Simulation summary

crystal  space group  system  theory  volume [Å³/atom]  experiment
Sc4InC2As  No. 187  -  r2SCAN  17  -
HgZn3S3Se  No. 156  -  PET-OMAD-S (machine-learned potential)  21  -
In2BiTe  No. 166  -  MACE-MPA-0 (machine-learned potential)  31  -
IrPt4  No. 87  +1% uniaxial strain along [110]  r2SCAN  15  -
Zr5NiPb3  P63/mcm  -  r2SCAN  22  -
Y2LuAlO6  No. 148  -  r2SCAN  12  -
MoPt2Cd  No. 123  -  HSE06  16  -
ordered Ge0.25Si0.75  No. 115  +0.75% biaxial strain in the (001) plane  GFN1-xTB (tight binding)  23  -
Fe3Pd12Cu  No. 123  -  r2SCAN  14  -
BaIrSn  No. 14  -  r2SCAN  30  -
Ir3Co13  No. 35  -  MACE-MPA-0 (machine-learned potential)  12  -
LiSm2MnS5  No. 36  -  r2SCAN  20  -
ordered Hf0.75Ti0.25N  No. 25  -  PBEsol  11  -
Dy2OsB6  Pbam  -  r2SCAN  11  -
Sr8Mg3FeMo4O24  No. 12  -  r²SCAN+U  12  -
iridium diboride  No. 59  -  MS-B86bl  9  -
AgCu2Cl4  P-42m  at 2 GPa  r2SCAN  22  -
CuHf  No. 221  -  MACE-MPA-0 (machine-learned potential)  17  -
NiCl6F2  No. 12  -  r²SCAN+U+rVV10  20  -
ordered HgSe0.75Te0.25  No. 160  -  Stillinger-Weber (force field)  29  -
LaZrF7  P21  -  PBE0  18  -
CoAu3Ta4  No. 164  -  HSE12s+SOC  19  -
L21 ScPd2Ga  -  -  PBEsol  16  volume 15.97 Å³/atom (diffraction)
CaBi2TiO6  No. 146  -  PBEsol  14  -
Y6RhS5  C2/m  -  r2SCAN  22  -
MgFeO2  No. 123  -  PBEsol  10  -
Nb2MoO8  No. 35  no spin  r²SCAN+rVV10  12  -
FrW2O6  No. 141  -  r²SCAN+U  15  -
Cu3TaNbO8  No. 1  -  r2SCAN  12  -
K2Mn3Cl8  No. 12  -  r²SCAN+U+rVV10  27  -
zinc germanate  No. 62  -  r²SCAN+rVV10  13  Zn2GeO4 (R-3): volume 13.41 Å³/atom (diffraction)
Zr2NiAsP  No. 194  -  r2SCAN  17  -